* Y2Ni4GaSi3 [P-4m2]: r2SCAN colour parameter L* 74, a* coordinate in CIELAB color space 1, colour coordinate b* 7, CIELAB chroma C* 7
* rutile hafnia [No. 136], substitutional F impurity at the O site: r2SCAN with HSE06 band edges number of unpaired electrons (q = +1) 0.00, number of unpaired electrons (q = 0) 1, number of unpaired electrons (q = -1) 0.00
* Sc-W-Ru compound Sc$_{3}$WRu$_{4}$ [No. 166], (0001) face: r2SCAN surface energy 2.37 J/m2
* Al$_{3}$In$_{3}$Sb$_{2}$As$_{4}$ [No. 156], (11$\bar{2}$0) in-plane biaxial strain of -3%: r2SCAN min. optical phonon freq. at Γ (imag. as negative) 29.32 1/cm
* strontium metatantalate (SrTa$_{2}$O$_{6}$) [No. 62], (100) face, terminated by 2 O over Sr: r2SCAN surface energy 1.35 J/m2
* pyrochlore gadolinium stannate: HSE06 calculated minimum vertical gap between the valence and conduction bands 4.53 eV; vs experiment: band gap 4.9 eV (experimental value quoted from Pei et al.)
* actinium beryllium uranium nitride AcBeUN$_{3}$ [No. 11]: r2SCAN magnetization M 0.00 μB per atom
* SrPt4As6 [C2/c], holes: HSE06 + spin-orbit coupling max. power factor/τ (T = 300 K) 15 ×10¹⁰ W/(m K² s), max. power factor/τ (T = 600 K) 34 ×10¹⁰ W/(m K² s), max. power factor/τ (T = 900 K) 45 ×10¹⁰ W/(m K² s)